First-principles data

* Ag1 Al2 Li1 Te4 (space group Pc, monoclinic): HSE06 computed E<sub>g</sub> (direct) 2.80 eV
* CaHfO3 (space group Imma): HSE06 computed E<sub>g</sub> (direct) 5.66 eV, computed fundamental gap including spin–orbit effects 5.63 eV, computed smallest direct gap including spin–orbit coupling (SOC) 5.63 eV
* SrZnPF (space group P4/nmm): HSE06 computed E<sub>g</sub> (direct) 1.71 eV, computed fundamental gap including spin–orbit effects 1.69 eV
* aluminum phosphate (AlPO<sub>4</sub>) (space group P4<sub>2</sub>/mmc, tetragonal): HSE06 computed E<sub>g</sub> (direct) 5.08 eV
* Ba3 O6 Ru1 (space group P2<sub>1</sub>/c, monoclinic): HSE06 computed E<sub>g</sub> (direct) 1.36 eV
* wurtzite indium antimonide: HSE06 computed E<sub>g</sub> (direct) 0.37 eV [expt.: InSb (F-43m): band gap = 0.17 eV (298 K, direct)]
* In1 Nd2 O6 Sc1 (space group P31m, trigonal): HSE06 (remark: 4f levels left out) computed E<sub>g</sub> (direct) 4.32 eV
* Gd2 Se4 Sr1 (space group I-42d, tetragonal): HSE06 computed E<sub>g</sub> (direct) 2.57 eV, computed fundamental gap including spin–orbit effects 2.36 eV
* Cr1 O6 Os1 Pb2 (space group R-3, rhombohedral): r²SCAN+U computed E<sub>g</sub> (direct) 1.67 eV
* BaAt<sub>2</sub>·2H<sub>2</sub>O (space group C2/c, monoclinic): r²SCAN computed E<sub>g</sub> (direct) 3.31 eV, computed fundamental gap including spin–orbit effects 2.56 eV, computed smallest direct gap including spin–orbit coupling (SOC) 2.58 eV
* Ce1 Rb2 Se3 (space group C2/m, monoclinic): HSE06 computed E<sub>g</sub> (direct) 1.91 eV, computed fundamental gap including spin–orbit effects 1.83 eV
* beta-quartz-type iron phosphate: HSE06 computed E<sub>g</sub> (direct) 4.15 eV
* Cu1 F6 K1 Ra1 (space group P312, trigonal): HSE06 computed E<sub>g</sub> (direct) 4.28 eV, computed fundamental gap including spin–orbit effects 4.20 eV
* half-Heusler ZrIrSb: r²SCAN computed E<sub>g</sub> (direct) 2.05 eV, computed fundamental gap including spin–orbit effects 1.50 eV [expt.: smallest direct gap = 1.9 eV (powder, diffuse reflectance), optical gap = 1.9 eV (diffuse reflectance)]
* cubic inverse perovskite Ca<sub>3</sub>SiO: GW (G₀W₀@HSE06) computed E<sub>g</sub> (direct) 0.82 eV, QP weight at the VBM 0.73, quasiparticle weight at the conduction band minimum 0.74 [expt.: Ca3SiO (Pnma): band gap = 0.87 eV (powder, diffuse reflectance)]
* Ba2SiPo2S2 (space group P21/m): HSE06 computed E<sub>g</sub> (direct) 1.74 eV, computed fundamental gap including spin–orbit effects 1.08 eV, computed smallest direct gap including spin–orbit coupling (SOC) 1.29 eV
* K1 Sb1 (space group P2<sub>1</sub>/c, monoclinic): HSE06 computed E<sub>g</sub> (direct) 1.22 eV [expt.: band gap = 0.9 eV]
* Pb3Ce4Zr3O20 (space group Pmm2): HSE06 computed E<sub>g</sub> (direct) 2.57 eV, ρ<sub>calc</sub> 7.78 g/cm³, formation energy with respect to competing phases 94 meV atom⁻¹
* wurtzite aluminum nitride: HSE06 computed E<sub>g</sub> (direct) 5.61 eV [expt.: band gap = 6.0 eV (wurtzite, 300 K)]
* Ac2 La1 O6 Rb3 (space group C2/m, monoclinic): r²SCAN computed E<sub>g</sub> (direct) 3.72 eV, computed fundamental gap including spin–orbit effects 3.49 eV
* Ag5 F8 Li1 (space group C2, monoclinic): HSE06 computed E<sub>g</sub> (direct) 1.54 eV
* Rb3At2Br (space group Immm): HSE06 computed E<sub>g</sub> (direct) 4.07 eV, computed fundamental gap including spin–orbit effects 3.24 eV, computed smallest direct gap including spin–orbit coupling (SOC) 3.24 eV
* Cl6 Cs1 Na1 Pb1 (space group P312, trigonal): HSE06 computed E<sub>g</sub> (direct) 3.11 eV, computed fundamental gap including spin–orbit effects 3.10 eV, computed smallest direct gap including spin–orbit coupling (SOC) 3.10 eV
* Cs3 O14 V5 (space group P31m, trigonal): HSE06 computed E<sub>g</sub> (direct) 3.55 eV, computed fundamental gap including spin–orbit effects 3.44 eV